Computed values

When Hf (P63/mmc) is measured, the volume is 22.38 Å³/atom (diffraction). We ran DFT-PBEsol on hcp Hf in P63/mmc and found that its volume is 21.5 Å³/atom.
Measurements on unstrained Sb (R-3m) find a volume of 30.14 Å³/atom (diffraction). We ran PBE+D3(BJ) on rhombohedral Sb in R-3m ([1-100] axis strained uniaxially by -1%) and found that its volume is 29.6 Å³/atom.
We ran DFT-r2SCAN on Sc2CS in P63/mmc and found that its volume is 15.4 Å³/atom.
When Tl3SbS3 in R3m is calculated with DFT-PBE, the volume is 30.1 Å³/atom.
We ran DFT-PBE on Ti2VRh3As3 in I-4m2 and found that its volume is 16.9 Å³/atom.
We ran PET-OMAD-S (machine-learned potential) on LaIn3 in Pm-3m ([110] axis strained uniaxially by +1.5%) and found that its volume is 26.1 Å³/atom.
When BeZnS2 in P3m1 is calculated with r²SCAN+rVV10, the volume is 16.8 Å³/atom.
We ran DFT-r2SCAN on K2Mn3S4 in P2/c and found that its volume is 23.5 Å³/atom.
In the lab, LuPO4 (I41/amd) shows a volume of 11.40 Å³/atom (diffraction). We ran r²SCAN+D4 on zircon-type LuPO4 and found that its volume is 11.4 Å³/atom.
When sulvanite-type Cu3TaSe4 is calculated with r²SCAN+rVV10, the volume is 22.1 Å³/atom.
When ScGaN2 in P3m1 (+1.5% biaxial strain parallel to (0001)) is calculated with PET-OMat-S (machine-learned potential), the volume is 13.4 Å³/atom.
When SrFe2P4 in I4/mmm is calculated with DFT-PBE, the volume is 16.9 Å³/atom.